Calculated properties

Q: What does DFT-r2SCAN give for Fr₄Be₃O₅ in C2/c, No. 15?
A: The cell volume per atom is 20 A^3/atom.

Task: estimate the r2SCAN+rVV10 result for Cs₄SBrF in P2₁/m, No. 11.
Answer: cell volume per atom 41 A^3/atom

Task: estimate the PET-OMAD-S+D3(BJ) (machine-learned potential) result for BiSbSTe₂ in Cm, No. 8 (+2% uniaxial strain along [010]).
Answer: cell volume per atom 28 A^3/atom

Task: estimate the DFT-r2SCAN result for Li2CuSiO4 in C2/c.
Answer: cell volume per atom 10 A^3/atom

Task: estimate the DFT-r2SCAN result for SrCa₂GeS₄ in Cm, No. 8.
Answer: cell volume per atom 24 A^3/atom

Task: estimate the r2SCAN+rVV10 result for Tl₂Tb₂HfSe₆ in C2/m, No. 12.
Answer: cell volume per atom 29 A^3/atom

Task: estimate the r2SCAN+D3(BJ)-ATM result for KF2 in I4/mmm.
Answer: cell volume per atom 16 A^3/atom

Experimentally, Ba2CaMoO6 (Fm-3m) has a volume of 14.71 Å³/atom (diffraction).
Q: What does DFT-r2SCAN give for Ba₂CaMoO₆ in Fm3̄m, No. 225?
A: The cell volume per atom is 15 A^3/atom.

Q: What does DFT-r2SCAN give for a random solid solution of La₂SnZrO₇ in Fd3̄m, No. 227?
A: The cell volume per atom is 14 A^3/atom.

Task: estimate the DFT-r2SCAN result for Ta₉C₂N₇ in R3̄m, No. 166.
Answer: cell volume per atom 11 A^3/atom

Task: estimate the DFT-PBEsol result for HgMg₅Se₄Te₂ in P3m1, No. 156.
Answer: cell volume per atom 29 A^3/atom

Task: estimate the rVV10 result for C₁₂H₄N₂O₂ in P1̄, No. 2.
Answer: cell volume per atom 11 A^3/atom